Comparing methods with experiment: C66

hcp Cd (P63/mmc): calculated: LDA 39.9 GPa; revPBE+D3 31.1 GPa; rev-vdW-DF2 21.1 GPa; r2SCANh 43.3 GPa; PBE 18.2 GPa; HSE06+D3 51.3 GPa; PBE0 45.8 GPa; PBEsol 32 GPa | experiment: 37.6 GPa (hcp, 293 K); 37.4 GPa (hcp, single crystal, 298 K); 36.5 GPa (hexagonal, single crystal)
rhodochrosite (MnCO3): calculated: r2SCAN 61.5 GPa; optB88-vdW 59.8 GPa; LDA 68.2 GPa; PBE 51.5 GPa; PBEsol 59.3 GPa; vdW-DF-cx 59 GPa; PBE0 61 GPa; HSE06 60.6 GPa | experiment: 66 GPa (Brillouin scattering)
1T-TiSe2 (P-3m1): calculated: rVV10 39.9 GPa; PBE 36.2 GPa; PBE+D3 45.8 GPa; r2SCAN 43.5 GPa; LDA 48.7 GPa; PBEsol 44.6 GPa; LAK 43.1 GPa; PBE0 46.1 GPa | experiment: 39 GPa (trigonal, single crystal, inelastic neutron scattering)
rutile NiF2 (P42/mnm): calculated: PBE0 98.4 GPa; PBEsol 98.2 GPa; r2SCAN 104 GPa; HSE06 97.8 GPa; LDA 112 GPa; PBE 85.9 GPa; r2SCAN+rVV10 108 GPa; r2SCAN+D3 106 GPa | experiment: 99.4 GPa (300 K, ultrasonic pulse superposition)
CuAl2-type Zr2Ni: calculated: r2SCAN+rVV10 5 GPa; r2SCAN 4.9 GPa; rVV10 9.7 GPa; LDA 11.3 GPa; MS2 8.4 GPa; r2SCAN+D4 4.7 GPa; PBE 7.4 GPa; PBEsol 9.9 GPa | experiment: 9.66 GPa (single crystal, 293 K)
α-Al2O3: calculated: rVV10 149 GPa; LDA 164 GPa; r2SCAN0 179 GPa; PBE 149 GPa; HSE06 167 GPa; PBEsol 155 GPa; PBE+D3 155 GPa; PBE0 167 GPa | experiment: 168 GPa (sapphire, single crystal); 167 GPa (trigonal, single crystal)
body-centered tetragonal NbO2 (I41/a): calculated: r2SCAN+rVV10 51.7 GPa; PBE 54.6 GPa; PBE0 61.7 GPa; revPBE+D3 43.1 GPa; LDA 49.3 GPa; r2SCAN 55.8 GPa; HSE06 61.6 GPa; r2SCAN+D4 54.4 GPa | experiment: 57 GPa (295 K, ultrasonic velocities)
hcp Dy (P63/mmc): calculated: PBEsol 26.6 GPa; LDA 28.4 GPa; BLYP 22.7 GPa; PBE 25.3 GPa; optB88-vdW 25.1 GPa; AM05 26.3 GPa; vdW-DF3-opt2 26 GPa; r2SCAN 26 GPa | experiment: 26.4 GPa (hexagonal, single crystal, 4.2 K)
Ca3Ga3TaSi2O14 (P321): calculated: AM05 36.9 GPa; rVV10 37.5 GPa; r2SCAN 41 GPa; r2SCAN+D4 41.7 GPa; LDA 38.3 GPa; PBEsol 37 GPa; PBE0 41.4 GPa; HSE06 41.6 GPa | experiment: 38.3 GPa (4.2 K, ultrasonic pulse-echo); 40.6 GPa (impedance and pulse-echo); 44.2 GPa (langasite type, single crystal, 298 K, resonance-antiresonance)
tetragonal TlInSe2: calculated: PBE 8.7 GPa; HSE06 9.8 GPa; PBE0 10.1 GPa; PBEsol 11.9 GPa; r2SCAN 11.1 GPa; vdW-DF3-opt2 12.3 GPa; rVV10 11.1 GPa; LDA 13.8 GPa | experiment: 11.24 GPa (single crystal, ultrasonic pulse-echo overlap)
fcc Cu: calculated: vdW-DF-cx 88.9 GPa; HSEsol 90.1 GPa; LDA 100 GPa; PBE 79.1 GPa; r2SCAN 91.5 GPa; optB88-vdW 71.6 GPa; PBEsol 93.9 GPa; r2SCAN+D3 101 GPa | experiment: 75.2 GPa (single crystal)
ferroelectric LiNbO3: calculated: r2SCAN 72.3 GPa; r2SCAN+D3 74.9 GPa; LDA 75.5 GPa; optB88-vdW 69 GPa; HSE06 72.2 GPa; PBE0 72.8 GPa; B3LYP 67.6 GPa; PBE 62.2 GPa | experiment: 75 GPa (single crystal); 72.977 GPa (single crystal, constant electric field, ultrasonic); 72.8 GPa (single crystal, congruent composition)